Calculated properties

r2SCAN+rVV10 gives C16H13BBrNO2 in P21 a calculated band gap of 3.23 eV.

HSE predicts that Y2Co2Si2C in C2/m has a calculated band gap of 0.00 eV.

mBJ gives Mg3Zn3S5Se in P1 (+2.4% uniaxial strain parallel to [100]) a calculated band gap of 4.03 eV.

HSE predicts that tetragonal CaTiO3 has a calculated band gap of 3.82 eV. Measurements on CaTiO3 (Pnma) find a band gap of 3.5 eV (powder).

r²SCAN gives Sr4MnCuO6 in C2/m a calculated band gap of 0.00 eV.

HSE predicts that Pt2CuAu in C2/m has a calculated band gap of 0.00 eV.

GW (G0W0 from HSE06) predicts that Pt8ReO4(PO4)(SO4)6 in P2 has a calculated band gap of 2.79 eV.

HSE gives ScNbO4 in I41/a a calculated band gap of 5.05 eV. In experiments on ScNbO4 (monoclinic wolframite-type, P2/c), the band gap is 4.8 eV (powder, UV-vis diffuse reflectance).

HSE gives spinel Dy2CdS4 (remark: 4f levels left out) a calculated band gap of 2.02 eV. Measurements on Dy2CdS4 (Fd-3m) find a band gap of 2.5 eV (spinel, another study gives 1.20 eV).

r²SCAN predicts that MgZr2In3 in P4/mmm has a calculated band gap of 0.00 eV.

HSE predicts that GaTi5S8 in C2/m has a calculated band gap of 0.48 eV.

MS0 predicts that CaTl2CdF6 in P4/mmm (under an applied pressure of 3 GPa) has a calculated band gap of 4.04 eV.

r²SCAN gives KLiBeCl4 in P21/m a calculated band gap of 6.03 eV.

MS-B86bl gives BaGaSi in P-6m2 a calculated band gap of 0.00 eV.

HSE predicts that a chemically disordered alloy of Cu2Zn0.333Mg0.667SiSe4 in Pmn21 has a calculated band gap of 1.92 eV.

HSE gives C6H12Ga4O18P6 in P-1 a calculated band gap of 6.71 eV.

HSE gives Cs2UO2Cl4 in C2/m a calculated band gap of 4.20 eV.

r²SCAN gives CaGe3 in I4/mmm a calculated band gap of 0.00 eV. Experiment gives CaGe3 (I4/mmm) a band gap of 0 eV (a metal, no gap).

HSE gives a chemically disordered alloy of In0.867Bi0.133N in P63mc (remark: The cell didn't keep the structure that is given, since its atoms moved up to 1.4 Å from their sites, so its values are those of a distorted form) a calculated band gap of 0.65 eV.

HSE predicts that ZrAgSb in Pnma has a calculated band gap of 0.00 eV.

LDA gives ZrSn2S3Se3 in P3m1 (+1% biaxial strain in the (0001) plane) a calculated band gap of 0.44 eV.

HSE predicts that LiGeF3 in R-3 has a calculated band gap of 4.50 eV.

HSE gives CuAg3Bi2O6 in Pc a calculated band gap of 2.04 eV.

HISS predicts that CaAgAuIn in F-43m has a calculated band gap of 0.00 eV.